Calculated properties

We ran r2SCAN+rVV10 with HSE06 band edges on the Ru(0001)/SrHfO₃(001) interface and found that its n-type Schottky barrier height is 2.12 eV. When MgZn [Pmma] is calculated with r2SCAN meta-GGA, the ω_p is 7.46 eV, the RMS Fermi velocity is 11.8 ×10⁵ m/s, the interconnect figure of merit ρλ is 10.8 ×10⁻¹⁶ Ω m², the minimum unscreened plasma frequency is 6.74 eV, the maximum plasma frequency is 7.98 eV and the product of resistivity and electron mean free path along the most favourable axis is 9.83 ×10⁻¹⁶ Ω m². We ran r2SCAN meta-GGA on Tm2O3 [C2/m] and found that its hole effective mass along b is 2.2 m₀, its m_h* (6° from a*) is 2.6 m₀ and its valence-band hole effective mass at an angle of 6° to c is 4.3 m₀. When Co₄Ni₇Ir [P-1] is calculated with r2SCAN meta-GGA, the N(E_F) is 0.86 per eV per atom. We ran r2SCAN meta-GGA on Rb₂AuNiF₆ [Fm-3m] and found that its mass per unit volume is 5.877 g cm⁻³, its mean nearest-neighbour distance is 2.200 angstrom and its a is 8.485 angstrom. We ran HSE06 hybrid DFT on LaScNb₂Si₂ [Ima2] and found that its cell volume per atom is 21.0 A^3/atom. We ran r2SCAN meta-GGA on CaLaPt [F-43m] and found that its Ca–Pt nearest-neighbor distance is 3.07 angstrom and its La–Pt nearest-neighbor distance is 3.07 angstrom. We ran HSE06 hybrid DFT on SiTe₃ [P4/mmm] (remark: doubtful: it includes the strain energy of another functional's geometry) and found that its heat of formation is 0.30 eV atom⁻¹. When Sb₂OSe₂ [C2/m] (temperature: 300, mass of: O, mass: 79.0) is calculated with Boltzmann equation in r2SCAN+rVV10, with O's mass set to 79, the relative coherence contribution to the lattice thermal conductivity at room temperature (BTE, r2SCAN, one element's mass changed) is 11.70 %, the four-phonon scattering fraction for heat-carrying modes at room temperature from the Boltzmann transport equation with r2SCAN and an altered atomic mass for one element is 12.9 %, the κ-weighted median phonon MFP at room temperature with mass substitution on one element (Boltzmann transport, r2SCAN meta-GGA) is 17.4 nm, the κ_L along a at room temperature (BTE, r2SCAN, one element's mass modified) is 0.87 W m⁻¹ K⁻¹, the b-axis lattice thermal conductivity at room temperature (BTE, r2SCAN) with the atomic mass of one element changed is 3.33 W m⁻¹ K⁻¹ and the c-axis lattice thermal conductivity at room temperature from the Boltzmann transport equation in r2SCAN with the atomic mass of one element altered is 1.01 W m⁻¹ K⁻¹. When Ra₃Sr₃Te₂O₄ [P-1] is calculated with mBEEF (remark: doubtful: it includes the strain energy of another functional's geometry), the heat of formation is -2.41 eV atom⁻¹. When D022 NbNi₃ (-1.5% biaxial strain in the (001) plane) is calculated with GGA-PBEsol, the cell volume per atom is 11.7 A^3/atom. When unstrained NbNi3 (I4/mmm) is measured, the volume is 12.14 Å³/atom (diffraction). When beta-InSe [P63/mmc] is calculated with optB86b-vdW, the mass per unit volume is 5.39 g cm⁻³ and the E_hull (compound itself excluded from the hull) is -15 meV per atom. In experiments on it, the density is 5.55 g/cm³ (hexagonal).